Calculated properties

Experiment gives NiAl (Pm-3m) a bulk modulus of 166 GPa. According to LDA, B2 NiAl (Pm-3m) has a B_0 of 186 GPa.
According to r²SCAN, Cu2NaGeO4 (I-42m, #121) has a B_0 of 106 GPa.
At the PBEsol level, NbHfCSi (P4/mmm, #123) shows a B_0 of 182 GPa.
At the PET-OMAD-S (machine-learned potential) level, CaMgGe2O6 (R-3) shows a B_0 of 112 GPa.
According to MACE-MPA-0 (machine-learned potential), AlInO3 (R3c, #161) has a B_0 of 167 GPa.
Measurements on Ir (fcc, Fm-3m) at ambient pressure find a bulk modulus of 355 GPa (300 K). According to PET-OMAD-S (machine-learned potential), fcc iridium (pressure: 12 GPa) has a B_0 of 418 GPa.
Measurements on unstrained SiC (zinc-blende (B3, 3C), F-43m) find a bulk modulus of 221 GPa (powder, 300 K, in situ synchrotron XRD). According to PBEsol, 2H-carborundum (P63mc, #186) ((0001) in-plane biaxial strain of +1.5%) has a B_0 of 199 GPa.
According to PET-OMat-S (machine-learned potential), PdCoSi2 (P4/mmm, #123) has a B_0 of 166 GPa.
At the PBE level, Co2CrB4 (Immm, #71) shows a B_0 of 300 GPa.
As measured, BeTe (F-43m) has a bulk modulus of 66.8 GPa. At the PET-OMAD-S (machine-learned potential) level, beryllium telluride (F-43m, #216) shows a B_0 of 58 GPa.
At the r2SCAN+rVV10 level, BiCuS2 (Pnma) shows a B_0 of 61 GPa.
As measured, ZrSiO4 (zircon, I41/amd) has a bulk modulus of 234 GPa (single crystal, 298 K, assumed K' of 4; data considered anomalous, high-pressure X-ray diffraction). According to PBEsol, zircon-type ZrSiO4 (pressure: 20 GPa) has a B_0 of 310 GPa.
According to r2SCAN+rVV10, rhombohedral calcium monouranate has a B_0 of 159 GPa.
Experimentally, BAs (F-43m) has a bulk modulus of 148 GPa (zinc blende). According to PBE, cubic boron monoarsenide (F-43m, #216) has a B_0 of 132 GPa.
According to PBEsol, Ti3SiRu4 (Im-3m, #229) has a B_0 of 249 GPa.
According to MACE-MPA-0 (machine-learned potential), Ru2TaTi (P4/mmm, #123) has a B_0 of 225 GPa.